Calculated properties

At the r2SCAN with HSE06 band edges level, substitutional Nb on the Mo site (NbMo) in NdMoO4Br [P-1, no. 2] (on the 2i (0.27, 0.59, 0.63) site) (remark: further charges may be stable) shows an emission width at 300 K (electron capture at charge 0) of 0.57 eV. At the DFT-r2SCAN level, ZrNbWPd [Immm] (-2% uniaxial strain along [010]) shows a density of states within about 0.2 eV of the Fermi level of 0.702 states/eV per atom, an energy relative to the unstrained cell of 3.101 meV/atom and a uniaxial stress, positive in tension of -3.177 GPa. At the r2SCAN+rVV10 level, Sb2TeSe2 [C2/m, no. 12] shows a volume of 29.9 Å³ per atom. Measurements on Sb2TeSe2 (R3m) find a volume of 28.79 Å³/atom (diffraction). At the DFT-r2SCAN level, Mg2CdSe3 [Cc] shows a powder d of 7.69 pm/V, a largest d with pump and harmonic polarised alike of 10.8 pm/V and a Miller ratio of 0.137 pm/V. At the r2SCAN with HSE06 band edges level, Al on Sn's site in Ba3Sn2O7 [I4/mmm] (in the growth that favours it most) (remark: further charges may be stable) shows a formation energy with Fermi level at valence band top (charge -1) of 2.89 eV. At the DFT-r2SCAN level, Fe14CoSi [Cmmm, no. 65] shows a nearest neighbours (Fe–Co) of 2.45 Å, a nearest neighbours (Fe–Fe) of 2.45 Å and a nearest neighbours (Fe–Si) of 2.47 Å. According to DFT-r2SCAN, SrYIn [Pnma, no. 62] has an elastic constant (C44) of 29.2 GPa, an elastic constant (C55) of 20.2 GPa and an elastic constant (C66) of 28.6 GPa. At the DFT-r2SCAN level, CaRhPdSn2 [P4/nmm, no. 129] shows a states at the Fermi level of 0.36 per eV per atom. According to r2SCAN + SOC, valence-band holes in ZnInGaTe4 [I-4, no. 82] has a highest power factor over relaxation time (300 K) of 6.2 ×10¹⁰ W/(m K² s), a highest power factor over relaxation time (600 K) of 20 ×10¹⁰ W/(m K² s) and a highest power factor over relaxation time (900 K) of 35 ×10¹⁰ W/(m K² s). According to DFT-r2SCAN, KMg3Pd(AsO4)3 [C2/c] has an electron mass (at 7° from a) of 9.9 m_e, an electron mass (along b) of 11 m_e and an electron mass (at 7° from the normal to the ab plane) of 29 m_e. According to DFT-r2SCAN, CaRh2IrC [P4/mmm, no. 123] has a reflectance (450 nm) of 53 %, a reflectance (550 nm) of 56 %, a reflectance (633 nm) of 58 % and a reflectance (650 nm) of 58 %. According to r2SCAN+U, CoSnTeO6 [P-31c, no. 163] has an electron effective mass of 0.31 electron masses. According to B3LYP, sursassite (Mn2Al3Si3O11(OH)3) has an isotropic shear modulus of 77.2 GPa, an isotropic Young's modulus of 193 GPa, an isotropic Poisson's ratio of 0.252, an elastic constant C11 of 206 GPa, an elastic constant C12 of 83.0 GPa and an elastic constant C13 of 79.6 GPa. According to DFT-HSE06, KEuP3O9 [P-6c2, no. 188] has a calculated least direct gap of 2.62 eV. According to DFT-PBEsol, SrAg4P2 [R-3m] has a lowest optical phonon at the zone centre (negative if imaginary) of 53.04 cm⁻¹. At the DFT-r2SCAN level, Ba2Mg4CoPt [Amm2] (Amm2 order with 44% unlike pairs) shows a volume of 27.4 Å³ per atom.